Simulation summary

crystal; symmetry; method; spin magnetisation [T]; expt.
Zn2CrN3; Cmc21; r2SCAN + SOC; 0.17; -
Fe4Ni5; I4/mmm; r2SCAN + SOC; 1.81; -
V2Co9Al; P4/mmm; r2SCAN + SOC; 0.70; -
CaLaCo4; R3m; r2SCAN + SOC; 0.59; -
C22H30MnN12O8; P-1; r2SCAN + SOC; 0.09; -
Cr4Ni15Ga; P4/mmm; r2SCAN + SOC; 0.42; -
CoPd; Cmmm; r2SCAN + SOC; 1.07; CoPd (alloy, Fm-3m): saturation moment per atom 1.165 μB (magnetic induction)
MnCoIr6; P4/mmm; r2SCAN + SOC; 0.07; -
MnNiPdAl; I-4m2; r2SCAN + SOC; 1.02; -
Zn2MnF6; R3; r2SCAN + SOC; 0.50; -
Cr3Zn2N; P4132; r2SCAN + SOC; 0.48; -
MnPdCuGa; F-43m; r2SCAN + SOC; 0.88; -
Mg2FeRh5Si2; P4/mbm; r2SCAN + SOC; 0.36; -
CoTi6N4; Cmcm; r2SCAN + SOC; 0.06; -
Sr2CaNi9; R-3m; r2SCAN + SOC; 0.20; -
Hf3Fe8Ga; R3m; r2SCAN + SOC; 1.07; -
Sc2CoSn2; I41/amd; r2SCAN + SOC; 0.11; -
Fe5Ga3Sn2; Cmcm; r2SCAN + SOC; 0.89; -
Zr3Co7Cu2; R-3m; r2SCAN + SOC; 0.46; -